Simulation summary

PBEsol+D3(BJ) run on LiZnSb in P4/nmm finished: N(E) within ~0.2 eV of EF = 0.078 states/eV per atom
PBEsol run on Ti2CuAl in P4/mmm (remark: without LO-TO splitting) finished: top zone-centre optical mode = 317 cm-1
PBEsol run on ThPt2B2C in I4/mmm finished: logarithmically averaged phonon energy ħω_log = 19.5 meV, clean-limit London penetration depth = 55 nm, intrinsic coherence length ξ0 = 42 nm, spread of SC gap Δ(k) over the FS = 72 %, twice the first moment of the Eliashberg function α²F(ω) = 1089 meV²
PET-OMat-S (machine-learned potential) run on Cr4HfVC4 in C2/m finished: wavenumber of the lowest-lying optical phonon at the Brillouin zone centre (negative if imaginary) = 123.5 cm-1
r2SCAN run on Sc2SeI2 in P-3m1 finished: ρ = 4.87 g cm⁻³, ΔE vs. competing phases = -32 meV per atom, cohesive energy of the solid = 4.18 eV/atom, DOS(EF) = 0.39 per eV per atom
G₀W₀@r2SCAN run on ferroelectric NaNO2 finished: r2SCAN-based G0W0 direct–fundamental gap difference = 0.19 eV
r2SCAN run on TlLaO2 in R-3m (remark: without LO-TO splitting) finished: top zone-centre optical mode = 415 cm-1
LDA run on SrCu3Si in P4/nmm, compare: elements finished: DFT-LDA atomic volume = 16.47 Å³/atom, E_f (LDA) = -0.207 eV/atom
r2SCAN+rVV10, averaged at 300 K run on RbIn4Br5 in P4/mmm finished: direction-averaged hole mass = 0.58 m0
r2SCAN run on Sc3CSb in Pm-3m finished: volume per atom = 18.4 Å³/atom
r2SCAN+rVV10 run on CaP4O11 in P2_1/c finished: bulk modulus B0 = 32 GPa
r2SCAN run on LiMgPd in Cmmm finished: calculated electronic band gap = 0.00 eV
HSE06 run on Tl3AsO4 in P63 finished: calculated electronic band gap = 3.21 eV
r2SCAN run on ScV2H7 in Cmcm finished: maximum on-site magnetic moment = 1.24 μB, magnetic polarization J = 0.00 T, magnitude of the spin polarization at the Fermi level = 0.0 %
r2SCAN run on VGa3 in I4/mmm finished: ρ = 7.51 g cm⁻³, ΔE vs. competing phases = 43 meV per atom, cohesive energy of the solid = 3.49 eV/atom, DOS(EF) = 0.19 per eV per atom
r2SCAN run on Gd2LuNi3Pb3 in Amm2 finished: volume per atom = 20.7 Å³/atom
r2SCAN+D4 run on zinc-blende BP in F-43m finished: volume per atom = 11.5 Å³/atom [experiment: volume = 11.77 Å³/atom (diffraction)]
PBEsol run on rock-salt BaS in Fm-3m, +1.5% biaxial strain in the (111) plane (remark: without LO-TO splitting) finished: top zone-centre optical mode = 142 cm-1 [experiment: unstrained BaS (Fm-3m): highest zone-centre phonon = 150 cm⁻¹ (infrared reflection TO mode)]
HSE06 run on CsAuI4 in P21/c finished: calculated min. direct gap = 1.79 eV
HSEsol run on WSTe in R3m finished: calculated minimum vertical band gap = 2.249 eV
rev-vdW-DF2 run on ordered SnS1.5Se0.5 in Cm (remark: doubtful) finished: me* = 0.35 m0
r2SCAN run on LiBe2(BO3)F2 in R32 finished: ρ = 2.42 g cm⁻³, ΔE vs. competing phases = 136 meV per atom, cohesive energy of the solid = 5.76 eV/atom
r2SCAN+rVV10 run on K2SnSeS in Pnma finished: ρ = 3.18 g cm⁻³, ΔE vs. competing phases = 25 meV per atom, cohesive energy of the solid = 3.31 eV/atom
PBE run on CuPdAsS2 in Cmc2_1 finished: volume per atom = 18.1 Å³/atom
PBEsol+DMFT at 600 K run on Mn2Ge3O8 in C2/m, double counting: following, kelvin: 600 finished: spectral weight on magnetic ions normalised to the total at the poorer edge of the DMFT energy gap, assigned 0 if there is no gap or a broad band sets it = 0.0 %
PBE run on PbGeTeS in R3m finished: calculated electronic band gap = 0.71 eV
PET-OMat-S (machine-learned potential) run on ordered W0.5Mo0.5O3 in P4mm, -0.8% biaxial strain parallel to (001) finished: wavenumber of the lowest-lying optical phonon at the Brillouin zone centre (negative if imaginary) = -61.22 cm-1
r2SCAN+rVV10 run on CsSr2GdTe4 in I4/mmm finished: maximum on-site magnetic moment = 7.03 μB, magnetic polarization J = 0.00 T, ferromagnetic stabilization energy relative to the lowest competing magnetic order = -4.6 meV per magnetic atom
r2SCAN run on ordered K0.2Na0.8Cl in R-3m finished: calculated min. direct gap = 5.83 eV
PBEsol run on ordered Ga0.75Al0.25As in Amm2 finished: wavenumber of the lowest-lying optical phonon at the Brillouin zone centre (negative if imaginary) = 56.16 cm-1
r2SCAN run on double perovskite Ba2YReO6 finished: maximum on-site magnetic moment = 0.86 μB, magnetic polarization J = 0.00 T, magnitude of the spin polarization at the Fermi level = 0.0 %, ferromagnetic stabilization energy relative to the lowest competing magnetic order = -5 meV per magnetic atom [experiment: ordered moment = 0.47 μB (powder, for Re, 6 K, elastic neutron scattering)]
LDA run on alpha′-Ag3In in Pm-3m, P = 2.5 GPa finished: ⟨vF⟩ = 12.66 10⁵ m/s